DFT results

- stannite-type copper cadmium tin selenide: r2SCAN+rVV10 elongation of the equilibrium morphology 1, flatness of the crystal's equilibrium form 1.38, dominant facet family's share of the equilibrium crystal shape (ECS) area 25 %, average surface energy γ_avg of the Wulff particle 0.54 J/m2, formation energy E_f of 5 nm NPs -0.330 eV per atom, sphericity of the Wulff shape 0.94
- Zn2SnSe4 (I-4), selenium vacancy, in the growth that favours it most: r2SCAN+rVV10 with HSE06 band edges defect formation enthalpy with the Fermi energy at midgap 1.59 eV
- Mn2Ni9Bi (P4/mmm): r2SCAN density of electronic states at ε_F 0.54 per eV per atom
- PdAuF6 (P-1), at 300 K: r2SCAN+rVV10 lattice thermal conductivity along the a axis within a single 100 nm grain 2.1 W/m·K, lattice contribution to the thermal conductivity along b within one grain of size 100 nm 1.9 W/m·K, κ_L along c in a single 100 nm grain 3.4 W/m·K
- C24H16Br4Cu2FeN8 (P-1): HSE06 calculated E_g^dir 3.16 eV, calculated SOC-corrected band gap 3.12 eV
- kotoite-type trinickel diborate: r2SCAN+U a-axis length 4.467 Å, b lattice parameter 5.408 Å, cell parameter along the c axis 8.312 Å [expt.: a = 4.459, b = 5.396, c = 8.297 Å (diffraction, on the paper's own axes)]
- K8Cr4UO18(NO3)2 (P-1): r2SCAN shifted to the HSE06 gap real part of the refractive index at 589 nm with the electric field 51° off the b axis 1.78, real part of the refractive index at 589 nm with the electric field 28° off the a axis 1.84, n (λ = 589 nm, E at 22° to c) 1.85
- Ca2Mg(CO3)3 (P31c), at 300 K: r2SCAN C_V 2.30 MJ/(m³ K)
- Rb2Pd3S4 (Fmmm), at 600 K: r2SCAN lattice heat conductivity 1.0 W/m·K, lattice thermal conductivity without isotope scattering 1.0 W/m·K, κ_L at 100 nm grain size 0.96 W/m·K, lattice thermal diffusivity 0.63 mm²/s, C_V 1.62 MJ/(m³ K), heat-capacity-weighted anharmonic linewidth-to-frequency ratio in percent 4.9
- Ag2ZnSnS4 (I-42m), -1% biaxial strain in the (110) plane: PET-OMAD-S (machine-learned potential) softest optical mode frequency at q = 0 (negative if unstable) 48.01 1/cm
- Hf2VSe4Te2 (P3m1), on the lattice of Mo2VSe4Te2: HSE06+D3(BJ) magnetization M 0.13 Bohr magnetons per atom
- Er2Al3Ge4 (Cmce): r2SCAN mean interband ε″ (800–2500 nm) 42
- Pnma BiCuS2(100) on P3121 Te(10-10): r2SCAN+rVV10 with HSE06 band edges valence-band offset (film minus the substrate) -0.33 eV
- PdCu4Sb (F-43m), Mössbauer hyperfine parameters of 121Sb: r2SCAN δ(Sb) relative to InSb -0.70 mm/s, antimony nuclear quadrupole coupling e²Qq 0.00 mm/s
- La4FeSn8 (Pmm2): r2SCAN compression modulus 56 GPa
- Cs2Zn3SiAs4 (C222): r2SCAN+rVV10 shifted to the HSE06 gap calculated optical absorption onset relative to E_g 1.13 eV, optical absorption edge at 10 μm⁻¹ (direct transitions only) 2.70 eV, direct absorption coefficient at 589 nm 1.8 per μm, maximum theoretical PV efficiency for a 0.5-micrometer-thick absorber (direct absorption only) 11.7 %
- a-Ge6Te37Se57 (at.%): r2SCAN+rVV10 (remark: a learned potential made the glass; its conductivities tend to be high) glass-limit thermal conductivity at room temperature from Cahill's formula 0.24 W/m·K, Cahill-Pohl minimum thermal conductivity at high temperature 0.25 W/m·K, longitudinal wave velocity 2.15 km s⁻¹, transverse sound speed c_T 1.17 km s⁻¹
- BaRuAl4 (Pmma): r2SCAN single-crystal elastic constant C44 19.1 GPa, single-crystal elastic constant C55 27.3 GPa, single-crystal elastic constant C66 63.1 GPa
- orthorhombic calcium zirconium oxide, aluminum replacing zirconium: r2SCAN with HSE06 band edges (remark: further charges may be stable) 0–0 transition energy for electron capture starting from charge state 0 4.40 eV, reorganization energy for electron capture by the q = 0 defect 1.33 eV, mean phonon energy of the q → q − 1 electron-capture transition with q = 0 56 meV, S (Huang–Rhys, lower bound) for e⁻ capture at q = 0 23.7, classical barrier height E_b for radiationless electron capture at defect charge 0 1.77 eV, free-to-bound emission peak (radiative electron capture, initial q = 0) 3.07 eV
- Ca2AgNi2V3O12 (I41/acd): r2SCAN+U E above hull 0.0 meV/atom, D_calc 4.54 g/cm^3
- Rb2GeClBr5 (I4mm), +2.4% biaxial strain in the (001) plane, other dimensions held: PBEsol+D3 calculated E_g^dir 1.120 eV
- Rh2HfSi (Cmcm): r2SCAN D_calc 11.33 g/cm^3, ΔE vs. competing phases 20 meV/atom, E_coh 6.51 eV per atom, electronic DOS g(E_F) 0.53 per eV per atom
- Sc2TaC2 (P-3m1), spin-orbit: if heavy: Ziman's formula (on r2SCAN's electron-phonon coupling, with PBEsol's spin-orbit correction) temperature coefficient of the phonon-limited resistivity at room temperature (r2SCAN, with any spin-orbit correction) 0.458 % per K
- silver bismuth tungstate (AgBiW2O8) (I-4): r2SCAN silver electric field gradient (V_zz) -1.72 ×10²¹ V/m², EFG asymmetry (Ag) 0.00, bismuth electric field gradient (V_zz) -2.23 ×10²¹ V/m², EFG asymmetry (Bi) 0.00, Bi quadrupolar coupling magnitude 22.7 MHz, max. NQR freq. (Bi) 3.79 MHz